{"formula": "Sc4NiZn3 intermetallic", "sg": "P4/mmm", "xc": "r2SCAN", "E_f [eV per atom]": -0.4}
{"formula": "Mg8Pd2Sn3 intermetallic", "sg": "Cmmm", "xc": "r2SCAN", "E_f [eV per atom]": -0.3}
{"formula": "Ta2SnTeO10", "sg": "P1", "xc": "r2SCAN", "E_f [eV per atom]": -2.2}
{"formula": "SrAg2CuF6", "sg": "P21/c", "xc": "r2SCAN+U", "E_f [eV per atom]": -2.3}
{"formula": "PbB4O7", "sg": "Pmn2_1", "xc": "vdW-DF2", "E_f [eV per atom]": -2.4, "observed": "formation enthalpy -683 kcal/mol (polycrystal, 298 K, solution calorimetry)"}
{"formula": "magnesium tungsten molybdenum oxide (Mg2WMoO6)", "sg": "P2_1/c", "xc": "r2SCAN+U", "E_f [eV per atom]": -2.4}
{"formula": "γ-PbCsI3", "xc": "vdW-DF-cx", "E_f [eV per atom]": -1.0, "observed": "formation enthalpy -1.117 eV/atom (solution calorimetry in DMSO)"}
{"formula": "palladium neptunium chloride (PdNpCl6)", "sg": "C2/m", "xc": "r2SCAN+rVV10", "E_f [eV per atom]": -1.6}
{"formula": "In4BaCs2B4N4", "sg": "P-6m2", "xc": "r2SCAN+rVV10", "E_f [eV per atom]": -0.9}
{"formula": "FeNi intermetallic", "sg": "Pnma", "xc": "r2SCAN", "E_f [eV per atom]": -0.1}
{"formula": "PtAu3 intermetallic", "sg": "R-3m", "xc": "WC", "remark": "doubtful: it includes the strain energy of another functional's geometry", "E_f [eV per atom]": 0.0}
{"formula": "Mg2SiGeP2As2", "sg": "P1", "case": "P1 ordering, 58% unlike pairs", "xc": "r2SCAN", "E_f [eV per atom]": -0.4}
{"formula": "Cu2P2O7", "sg": "P21/c", "xc": "r2SCAN", "E_f [eV per atom]": -1.8}
{"formula": "C14H20MnN2S10", "sg": "P-1", "xc": "optB88-vdW", "E_f [eV per atom]": -0.1}
{"formula": "CaCu2GaAl intermetallic", "sg": "I-4m2", "xc": "r2SCAN", "E_f [eV per atom]": -0.3}
{"formula": "MoWPt4Ni3", "sg": "Cm", "xc": "rVV10", "remark": "doubtful: it includes the strain energy of another functional's geometry", "E_f [eV per atom]": -0.2}